First-principles data

iron(III) tellurite (Fe2(TeO3)3) [Pnma, orthorhombic] by r2SCAN+U → rigidity modulus 34.7 GPa, Young's modulus E 83.0 GPa, Poisson's coefficient ν 0.20, ρ 5.27 g/cm^3, modulus of hydrostatic compression 44.8 GPa, universal elastic anisotropy index 0.77
zinc-blende cadmium sulphide by HSEsol → ΔEf -0.76 eV/atom; vs experimental value: formation enthalpy = -147.6 kJ/mol (powder, 298 K, oxide melt drop solution calorimetry)
ordered GaP0.25As0.5Sb0.25 [P-4m2, tetragonal] by PBEsol → calculated band-gap energy 0.31 eV
Ba3NbSn2O9 [P-3m1, trigonal] by r²SCAN → lowest q = 0 optical phonon frequency ν_opt (minus sign if imaginary) -73.03 cm-1
Mg(0001)/Mo2C(010) interface, lattice match 2 by r2SCAN+rVV10 → separation work 2.93 J/m2, shortest nearest-neighbour distance across the interface 2.19 Å, ΔΦ (Mg relative to Mo2C) -0.382 eV
Sr2YbMoO6 [P21/c, monoclinic], Sr 3d5/2 core level by r2SCAN+U → BE relative to the VBM 133.24 eV
YSc2Zn [Immm, orthorhombic] by r²SCAN → average interband dielectric loss factor ε″ over the 800–2500 nm band 31
amorphous 71.8SnO2-28.2In2O3 (mol%) by r2SCAN+rVV10 (remark: a learned potential made the glass) → mass density 6.72 g/cm^3
rubidium monofluorophosphate (Rb2PO3F) [Pnma, orthorhombic] by r²SCAN → per-atom electron population of the occupied Rb(4p) states 6.0, normalized first moment of the occupied Rb 4p projected density of states about the VBM -8.81 eV, per-atom electron population of the occupied P(3p) states 1.1, normalized first moment of the occupied P 3p projected density of states about the VBM -4.46 eV, per-atom electron population of the occupied O(2p) states 5.1, normalized first moment of the occupied O 2p projected density of states about the VBM -2.08 eV
Cu2HgSiTe2Se2 [C2, monoclinic], N interstitial defect (N_{i}) by the study of a defect (r2SCAN+rVV10, against HSE06's band edges) → defect formation energy at mid-gap under the most favorable growth conditions 3.93 eV, interstitial E_f at EF = Eg/2 (elemental chemical potential) 1.82 eV
Mo5As4Se [P-6m2, hexagonal] by r²SCAN → cell volume per atom 16.3 Å3/atom
CaTiN2 [Pmmn, orthorhombic] by r2SCAN with spin–orbit coupling → valence-band spin splitting 0.00 meV, coefficient α of the SOC-induced valence-band spin splitting 0.00 eV Å, conduction band spin-splitting energy 0.00 meV, conduction-band spin-splitting coefficient α 0.00 eV Å
K2Li2HfSe4 [C2/m, monoclinic] by r²SCAN → Pugh's ratio B/G 1.57, vl 3.78 km/s, shear sound velocity 2.22 km/s, mean acoustic wave velocity 2.46 km/s, Debye characteristic temperature 253 K, κL,min 0.55 W/m-K
Pt2Cu [Pnma, orthorhombic] by r²SCAN → cell volume per atom 14.2 Å3/atom
BaHgAsF(100) [P4/nmm, tetragonal], 6.7 Å film by TM → conduction band minimum below the vacuum level 3.26 eV
Ba2VN3 [Cmce, orthorhombic], substitutional S on the N site (S_{N}), site 8f at 0 0.1 0.37 by DD-RSH-CAM (remark: further charges may be stable) → transition level ε(+/0) measured from the VBM 1.64 eV
K2CaCuBr5 [Cmc21, orthorhombic] by r2SCAN+rVV10 → electron density-of-states effective mass 0.35 m0, conduction-band effective DOS at 300 K 5.2e+18 per cm³, energy separation to the next conduction band 0.23 eV, mh* 2.7 m0, valence band DOS mass 5.6 m0, Nv at 300 K 3.3e+20 per cm³
Pd3Te2 [R32] by r²SCAN → electron–phonon coupling constant λ 0.20, Σλ_ν/λ for the three lowest phonon branches (ν = 1–3) 31 %, superconducting critical temperature Tc 0.00 K, anisotropic Tc 0.00 K, electronic heat capacity coefficient renormalised by electron-phonon coupling 4.7 mJ/(K² mol of formula units), total DOS at the Fermi level (both spins) 0.33 per eV per atom
TaPo2Cl6 [P-1] by r2SCAN+rVV10 → NN Ta–Cl separation 2.32 Å, NN Po–Po separation 2.88 Å
ordered In0.5Ga0.5AlO3 [R-3, rhombohedral], -1% uniaxial strain along [0001] by r²SCAN (remark: without LO-TO splitting) → highest-frequency Γ mode without LO–TO splitting 718 cm-1
Mg2Ru5GeSi2 [P4/mbm, tetragonal] by r²SCAN → net magnetic moment μ 0.00 μ_B/atom
calcite-type gallium borate, at 300 K by r²SCAN → upper cut-off frequency enclosing 50% of the integrated spectral thermal conductivity κ(ω) for 100 nm grains 145 cm-1, upper cut-off frequency enclosing 90% of the integrated spectral thermal conductivity κ(ω) for 100 nm grains 332 cm-1
Sr5Ir3O12 [P-62m] by r²SCAN → cell volume per atom 13.8 Å3/atom
Zn3GaS4Br [I-4, tetragonal] by HSE06 → calculated band-gap energy 2.46 eV
Mn2SnF6 [C2/m, monoclinic] by r2SCAN+U → average spin moment per Mn atom including induced moments 5 Bohr magnetons
NiGeO3(01-12) [R-3, rhombohedral], O-terminated, with O and NiGe beneath, from the bulk band edges by HSE06 → surface ionization potential 7.79 eV
C14H13N3O3 [Cc, monoclinic] by r2SCAN+rVV10 → formation energy relative to the convex hull 256 meV atom⁻¹, cohesive energy Ec 5.04 eV/atom, ρ 1.51 g/cm^3
Y3Ag3TiS8 [R-3m, rhombohedral], holes by r2SCAN with spin–orbit coupling (remark: The undoped crystal's own electrons and holes change the coefficient by 10 μV/K or more up to 10¹⁹ per cm³ at 900 K, and the second set's often at heavier doping and lower temperature too. Those values hang on the gap, and on giving electrons and holes the same relaxation time. r2SCAN usually makes a gap too narrow. HSE06 gives these bands a gap of 1.70 eV) → Seebeck coefficient S at T = 300 K and doping concentration 1e+18 cm⁻³ 613 μV/K, Seebeck coefficient S at T = 300 K and doping concentration 1e+19 cm⁻³ 415 μV/K, Seebeck coefficient S at T = 300 K and doping concentration 1e+20 cm⁻³ 221 μV/K, Seebeck coefficient S at T = 300 K and doping concentration 1e+21 cm⁻³ 52 μV/K
ordered YSc0.5In0.5N2 [Pmmm, orthorhombic] by PBEsol (remark: doubtful) → ⟨ε∞⟩ 11.25, direction-averaged n(0) 3.354
Rb2NaMn3F12 [P-1, triclinic] by r2SCAN+U → formation energy relative to the convex hull 0.0 meV atom⁻¹, ρ 3.61 g/cm^3
lutetium tungstate (Lu2W3O12) [Pbcn, orthorhombic] by r²SCAN → electron effective mass along [010] 1.2 m0, effective electron mass in the c direction 1.2 m0, electron effective mass along a 17 m0
SnZr3SeTe7 [Pm, monoclinic] by r2SCAN+D3(BJ) → cell volume per atom 31.2 Å3/atom